Simulation summary

Formula	Symmetry	Case	experimental value	Functional	Remark	ΔEf [eV per atom]
magnesium zirconate (MgZrO3)	R-3c, no. 167	-	-	PBEsol	-	-3.12
CdPb2SnTe4	Imma, no. 74	ordering with Imma symmetry, 62% of pairs unlike	-	PBEsol	-	-0.32
CoO6Si2Zn	C2/c, no. 15	-	-	r²SCAN+U	-	-2.47
LuO6PoRa2	Fm-3m, no. 225	-	-	r2SCAN	-	-2.55
Cr2TiW2N5	P3m1	P3m1 order with 5% unlike pairs	-	PBEsol	-	-0.81
CoInRuZr	F-43m, no. 216	-	-	RPA@r²SCAN	doubtful: it includes the strain energy of another functional's geometry	-0.38
Co4IrPtTi2	P4/mmm, no. 123	m/n superlattice, m = 1, n = 1	-	PBEsol	-	-0.48
Co2Mo2W	I4mm, no. 107	-	-	RPA@PBEsol	doubtful: it includes the strain energy of another functional's geometry	0.13
CaIn5Mg	P4/mmm, no. 123	-	-	r2SCAN	-	-0.25
As2Cs2V	Ibam, no. 72	-	-	r²SCAN+rVV10	-	-0.67
Sr2Zn3InSn4	P-4m2	-	-	r2SCAN	-	-0.37
AgLa2OSc	P4/mmm, no. 123	-	-	r2SCAN	-	-1.32
Sr2TeSeS2	Pm	-	-	optB88-vdW	doubtful: it includes the strain energy of another functional's geometry	-1.55
Au7Ga12Sr2	P-3, no. 147	-	-	r2SCAN	-	-0.37
Sc2MoB6	P6/mmm	-	-	r2SCAN	-	-0.85
C3H11IN2	P21/c, no. 14	-	-	r²SCAN+rVV10	-	-0.28
MgSTe3Zn3	Amm2, no. 38	-	-	LAK	doubtful: it includes the strain energy of another functional's geometry	-0.72
Ca8Pt6SbBF48	R-3	no spin	-	r²SCAN0	-	-2.81
AsPd5V	P4/mmm, no. 123	-	-	r2SCAN	-	-0.37
Ba2Ni4Ga3Ge	P-4m2	-	-	r2SCAN	-	-0.31
AsCa2CdPZn	Pm, no. 6	-	-	MACE-MPA-0 (machine-learned potential)	-	-0.70
InOSnY4	Cmcm, no. 63	-	-	r2SCAN	-	-1.39
Cu2Ho2O5	Pna21, no. 33	-	-	r2SCAN	-	-2.50
GaNi2Te3	P-3m1, no. 164	-	-	r²SCAN+rVV10	-	-0.21
HfPd14Cu	P4/mmm	-	-	r2SCAN	-	-0.25
C6Ta4TiV	P-3m1, no. 164	-	-	PET-OMAD-S (machine-learned potential)	-	-0.72
F16Mn7	R-3, no. 148	-	-	r²SCAN+U	-	-2.86
YRh2	Fd-3m	-	formation enthalpy -196.2 kJ/mol (powder, direct synthesis calorimetry at 1473 K)	vdW-DF-cx	-	-0.74
GeTa2	I4/mcm, no. 140	-	-	r2SCAN	-	-0.33
AsPb	C2/m, no. 12	-	-	PET-OMat-S (machine-learned potential)	doubtful: it includes the strain energy of another functional's geometry	0.05
Na2Mg3Cl8	R-3m	-	-	r2SCAN	-	-2.15
GePt2Sn	Pmmn, no. 59	-	-	r2SCAN	-	-0.52